Calculated properties

According to DFT-PBE, Ni11P2 (C2/m) has a maximum local magnetic moment of 0.33 μ_B, a spontaneous magnetization of 0.05 T, an absolute value of the spin polarization at E_F of 11 % and a magnetic energy difference ΔE = E_other − E_FM (lowest-energy other order) of 0.0 meV per magnetic atom.
According to DFT-PBEsol, O8ScTa2Y (P2) (remark: doubtful) has a directionally averaged hole effective mass (harmonic mean) of 2.753 m_e.
At the r2SCAN+rVV10 level, RhSBr5 (P-1) shows a total magnetic moment per atom of 0.0 μ_B/atom.
At the r2SCAN+rVV10 level, digallium pentatelluride (I4/m) shows a theoretical density of 5.86 g/cm3 and an energy of cohesion of 2.94 eV atom⁻¹. In experiments on Ga2Te5 (I4/m), the density is 5.85 g/cm³ (tetragonal).
At the r2SCAN+rVV10 level, CsBaH3 (P4/mbm) shows a theoretical density of 3.39 g/cm3, an energy above the lowest-energy combination of other phases of 93 meV atom⁻¹ and an energy of cohesion of 2.42 eV atom⁻¹.
According to DFT-r2SCAN, K3FeO2 (P42/mnm) has a theoretical density of 2.56 g/cm3, an energy above the lowest-energy combination of other phases of 34 meV atom⁻¹ and an energy of cohesion of 3.39 eV atom⁻¹.
According to DFT-PBEsol, NbTa2C3 (P-3m1) has a theoretical density of 12.39 g/cm3, an avg. NN distance r_NN of 2.215 Å, an a of 3.141 Å, a c of 7.703 Å and an average of the 6 shortest interatomic distances from the Nb site of 2.232 Å.
According to DFT-PBEsol, Cd3Te4Zn (P-43m) has a calculated band gap E_g of 0.8 eV.
According to r2SCAN+rVV10, ClRhS (P63mc) has an exfoliation energy per unit area of 18.8 meV Å⁻².
At the DFT-PBE level, MgCu2-type BaRh2(211) surface shows a surface energy γ of 0.9 J m-2.
According to DFT-r2SCAN, Al2BLaRu2 (P4/mmm) has an atomic volume of 17 A^3/atom. Experiment gives it a volume of 16.73 Å³/atom (295 K, diffraction).
According to r2SCAN+rVV10, OsPSb (Pmn21) has an atomic volume of 18 A^3/atom.
At the PBE+D3(BJ) level, an isolated sheet of AsBrW (Pm) (N = 2 layers) shows an energy of cleavage of 0.7 J m-2.
According to DFT-r2SCAN, Mn3NiH6 (R-3m) has a theoretical density of 5.35 g/cm3, an energy of cohesion of 2.87 eV atom⁻¹ and a N(E_F) of 0.21 per eV per atom.
At the PET-MAD-S 1.6+D3(BJ) (machine-learned potential) level, bismuth tellurobromide (P63mc) (lattice parameters set to BiTeCl values) shows a minimum optical phonon frequency ω_min at the Γ point (imaginary modes negative) of 25.56 cm⁻¹.
At the DFT-r2SCAN level, the (10-11) surface of WB3 (P-3m1) shows a workfunction of 4.7 eV.
According to DFT-r2SCAN, Al6BaLa (P4/nmm) has a theoretical density of 3.80 g/cm3, an energy above the lowest-energy combination of other phases of 43 meV atom⁻¹, an energy of cohesion of 3.78 eV atom⁻¹ and a N(E_F) of 0.30 per eV per atom.
At the r2SCAN+rVV10 level, LaBr4O2(ClO2) (P-1) shows a min ω_opt(Γ) of 12 cm⁻¹ and a wavenumber of the highest vibrational mode at the Brillouin zone center with TO–LO splitting of 839 cm⁻¹.
According to r2SCAN+U, Cr5In3O12 (R3) has a calculated band gap E_g of 2.3 eV.
According to r2SCAN+rVV10, Li2MoS4 (I-42m) has a theoretical density of 2.37 g/cm3, an energy above the lowest-energy combination of other phases of 161 meV atom⁻¹ and an energy of cohesion of 3.99 eV atom⁻¹.
According to DFT-r2SCAN, Ba2CuIO2 (Pmmn) has a total magnetic moment per atom of 0.0 μ_B/atom.
According to WC, perovskite potassium magnesium fluoride (Pm-3m) has a calculated direct band gap of 7.440 eV.
At the r2SCAN+rVV10 level, Br2OW (C2/m) shows an atomic volume of 21 A^3/atom.
According to DFT-r2SCAN, Na2GeWO6 (R-3) has a theoretical density of 6.30 g/cm3, an energy above the lowest-energy combination of other phases of 57 meV atom⁻¹ and an energy of cohesion of 5.23 eV atom⁻¹.
At the DFT-PBE level, Mg-site Au (Au_Mg) (site 3 of 3) in Mg7O8Zn (Cmmm) (7.14% Au doping) shows a total spin moment m_s of the cell of 1 μ_B and a largest single-site spin moment (m_max) of 0.495 μ_B.
At the r2SCAN+rVV10 level, BaCuTe3Y (Cmcm) shows a theoretical density of 6.03 g/cm3, an energy above the lowest-energy combination of other phases of -34 meV atom⁻¹ and an energy of cohesion of 4.52 eV atom⁻¹.
According to PBE with spin-orbit coupling, by independent particles and with the shift to HSE06's gap, YBi2O4Cl (P4/mmm) (gap: HSE06, wavelength: 589, thickness: 500) has an IPA optical dielectric constant including spin-orbit interaction of 5.39.
At the DFT-r2SCAN level, HfTa3VC5 (Cm) shows a maximum local magnetic moment of 1.08 μ_B, a spontaneous magnetization of 0.00 T, an absolute value of the spin polarization at E_F of 0.0 % and a magnetic energy difference ΔE = E_other − E_FM (lowest-energy other order) of -34 meV per magnetic atom.
At the DFT-r2SCAN level, Fe3O5 (C2/c) shows a theoretical density of 5.10 g/cm3 and an energy of cohesion of 5.07 eV atom⁻¹.
According to AM05, L12 scandium trialuminide (Pm-3m) has an electronic density of states near the Fermi level (within about 0.2 eV) of 0.327 states/eV per atom, a mean Fermi speed of 7.198 10⁵ m/s, a direction-averaged Drude plasma frequency of 5.785 eV and an orientation-averaged ρλ product of 12.98 10⁻¹⁶ Ω m².
According to PBE+D3(BJ), an isolated sheet of GaS3Sc (two monolayers in the same orientation, sulfur above sulfur) has an interlayer binding energy of the bilayer of 0.233 J m-2.
At the r2SCAN+U, with Eu²⁺ and U = 5 eV level, B2EuO6Zr (R-3) shows a lowest empty 4f level in r2SCAN+U of 13.1 eV and a highest filled 4f level in r2SCAN+U of 2.4 eV.